{"formula": "Ba3Sr3As4P2", "sg": "P-62m", "xc": "r2SCAN+rVV10", "mean electron mass [electron masses]": 0.22}
{"formula": "magnesium nickel phosphide MgNi4P2", "sg": "R-3m", "xc": "DFT-r2SCAN", "density of states within about 0.2 eV of the Fermi level [states/eV per atom]": 0.536}
{"formula": "Cr(110) in contact with HfO2(−111) (baddeleyite type)", "xc": "r2SCAN+rVV10 with HSE06 band edges", "electron barrier [eV]": 1.52}
{"formula": "AlGaSb (Al fraction 0.375)/AlGaSb (Al fraction 0.625) heterojunction, pseudomorphic on Al0.375Ga0.625Sb(001)", "xc": "HSE06 with spin–orbit coupling", "electron barrier from the first layer into the second [eV]": 0.148, "hole barrier from the first layer into the second [eV]": 0.112, "theoretical first layer's gap [eV]": 1.048, "theoretical second layer's gap [eV]": 1.308}
{"formula": "In2Al4N3As3", "sg": "P3m1", "xc": "DFT-PBEsol", "elastic constant C33 [GPa]": 186.9, "elastic constant C44 [GPa]": 30.47, "Poisson's ratio (Hill average)": 0.328, "longitudinal speed of sound in a polycrystal [km/s]": 5.551, "transverse speed of sound in a polycrystal [km/s]": 2.809, "elastic Debye temperature [K]": 359.0}
{"formula": "strontium iron nitride Sr2FeN2", "sg": "P-1", "xc": "DFT-r2SCAN", "nearest neighbours (Fe–N) [Å]": 1.78, "nearest neighbours (Sr–N) [Å]": 2.54}
{"formula": "BaFeSi4O10", "sg": "P4/ncc", "experimental value": "volume 14.19 Å³/atom (diffraction)", "xc": "r2SCAN+D3", "remark": "D3 may have made this false", "volume [Å³ per atom]": 14.2}
{"formula": "Fm-3m Na2Se(110) on F-43m ZnSe(110)", "xc": "r2SCAN+rVV10 with HSE06 band edges", "valence offset (film less substrate) [eV]": -0.565, "conduction offset (film less substrate) [eV]": 0.0410}
{"formula": "Ca-Ag-Sn compound CaAgSn", "sg": "P-6m2", "xc": "DFT-r2SCAN", "plasma frequency [eV]": 4.70, "rms Fermi velocity [×10⁵ m/s]": 10.0, "resistivity times mean free path [×10⁻¹⁶ Ω m²]": 23.7, "lowest plasma frequency [eV]": 3.14, "highest plasma frequency [eV]": 6.83, "resistivity times mean free path along best axis [×10⁻¹⁶ Ω m²]": 12.0}
{"formula": "Sc3Ag3Ge2Si", "sg": "P-62m", "xc": "DFT-r2SCAN", "permittivity at 633 nm (ε1)": 8.6, "permittivity at 633 nm (ε2)": 19}
{"formula": "Cs2RbTlCl4", "sg": "P2/m", "xc": "r2SCAN+rVV10", "hole mass (at 9° from the normal to the bc plane) [m_e]": 2.4, "hole mass (along b) [m_e]": 2.4, "hole mass (at 9° from c) [m_e]": 2.8}
{"formula": "Al2GeSe", "sg": "Pna21", "xc": "DFT-r2SCAN", "shear modulus [GPa]": 35, "Young's modulus [GPa]": 88}
{"formula": "strontium selenide Sr6Se5", "sg": "C2/m", "xc": "r2SCAN+rVV10", "bulk over shear modulus": 1.49, "longitudinal sound speed [km/s]": 4.18, "transverse sound speed [km/s]": 2.49, "mean sound speed [km/s]": 2.75, "Debye temperature [K]": 256, "minimum lattice thermal conductivity [W/(m K)]": 0.50}
{"formula": "Sc4PSe3", "sg": "Pm-3m", "case": "-2% biaxial strain in the (111) plane", "xc": "DFT-HSE06", "lowest optical phonon at the zone centre (negative if imaginary) [cm⁻¹]": 79.44}
{"formula": "tetradymite (Bi2Te2S)", "sg": "R-3m", "xc": "DFT (LDA)", "lowest optical phonon at the zone centre (negative if imaginary) [cm⁻¹]": 40.55}
{"formula": "3C-SiC", "sg": "F-43m", "case": "+1.5% shear strain between [110] and [001]", "experimental value": "unstrained SiC (3C (beta, cubic zinc blende), F-43m): electronic permittivity 6.49 (visible/NIR optical measurements); unstrained SiC (β (zincblende), F-43m): refractive index 2.63 (at 671 nm, lithium light)", "xc": "DFT-PBEsol", "lowest optical phonon at the zone centre (negative if imaginary) [cm⁻¹]": 778.1, "mean electronic relative permittivity": 7.073, "long-wavelength refractive index (mean over directions)": 2.659}
{"formula": "Y-Hf-Co-Zn compound YHfCo2Zn", "sg": "Imm2", "xc": "DFT-r2SCAN", "Neel temperature [K]": 149, "mean field temperature [K]": 355, "Curie Weiss temperature [K]": 257, "magnon bandwidth [meV]": 369}
{"formula": "sodium tungsten fluoride NaWF6", "sg": "C2/m", "xc": "r2SCAN+U", "magnetisation [T]": 0.086}
{"formula": "strontium manganese scandium selenide Sr2MnScSe5", "sg": "Cmc21", "xc": "r2SCAN+rVV10", "theoretical band gap [eV]": 0.00}
{"formula": "La-Rh-In compound LaRhIn", "sg": "P-62m", "xc": "DFT-r2SCAN", "compliances at 0 K (S11 + S12) [1/TPa]": 12.2, "compliances at 0 K (S13) [1/TPa]": -8.11, "compliances at 0 K (S33) [1/TPa]": 19.1}
{"formula": "Ta-W-Au compound Ta2WAu", "sg": "Ama2", "xc": "HSE12", "density of states within about 0.4 eV of the Fermi level [states/eV per atom]": 0.741}
{"formula": "zirconium ruthenium sulfide Zr6RuS", "sg": "P-1", "xc": "MACE-MPA-0 (machine-learned potential)", "energy of formation [eV per atom]": -0.44}
{"formula": "Ca2Zn2Al", "sg": "C2/m", "xc": "DFT-r2SCAN", "volume [Å³ per atom]": 23.4}
{"formula": "BaMgP2O7", "sg": "P21/c", "xc": "DFT-r2SCAN", "elastic constant (C46) [GPa]": 3.3}
{"formula": "rubidium cadmium oxide Rb2Cd3O4", "sg": "C2/c", "xc": "DFT-r2SCAN", "r2SCAN gap without the coupling [eV]": 1.17}
{"formula": "Rh-Pd compound Rh7Pd", "sg": "Fm-3m", "xc": "DFT-r2SCAN", "interband ε2 (3 eV)": 15, "interband ε2 (5 eV)": 3.7}
{"formula": "vanadium molybdenum oxide VMoO5", "sg": "P4/n", "xc": "r2SCAN+U", "shear modulus [GPa]": 29.5, "Young's modulus [GPa]": 65}
{"formula": "OsAl2(101) [I4/mmm]/Si(110) [Fd-3m] stack", "xc": "r2SCAN+rVV10 with HSE06 band edges", "valence offset (film less substrate) [eV]": 0.232, "conduction offset (film less substrate) [eV]": 0.150}
{"formula": "Mn", "sg": "R3c", "xc": "DFT-r2SCAN", "resistivity times mean free path along worst axis [×10⁻¹⁶ Ω m²]": 51.7}
{"formula": "Hg2As3Br", "sg": "C2/c", "case": "at 600 K", "xc": "r2SCAN+rVV10", "cubic forces at classical thermal displacements percent of harmonic": 24, "four phonon percent of heat carrying phonons scattering": 43, "tunnelling percent of conductivity": 28}
{"formula": "Sn(SeO3)2", "sg": "P21/c", "case": "(0 1 1) surface plane, outermost layer O, subsurface Se and O, from the bulk band edges", "xc": "DFT-HSE06", "surface ionization energy [eV]": 8.83}
{"formula": "Ca-Mg-Ag compound CaMgAg", "sg": "Pnma", "xc": "DFT-r2SCAN", "highest phonon frequency [cm-1]": 224, "mean phonon frequency [cm-1]": 136, "Debye temperature of the mean phonon frequency [K]": 261, "widest phonon gap [cm-1]": 17, "zero point energy [meV/atom]": 25.3, "isochoric specific heat at 298 K [J/(g K)]": 0.417}